First-principles data

Compound, Symmetry, observed, Functional, Abbe number on HSE06's bands, Electronic permittivity by independent particles on HSE06's bands, Absorption coefficient at 193 nm on HSE06's bands [per μm]
spinel Ga2ZnO4, "Fd-3m, No. 227", "electronic permittivity 3.78 (single crystal, infrared ellipsometry)", HSE06 with independent particles, 46.0, 3.42, 15.41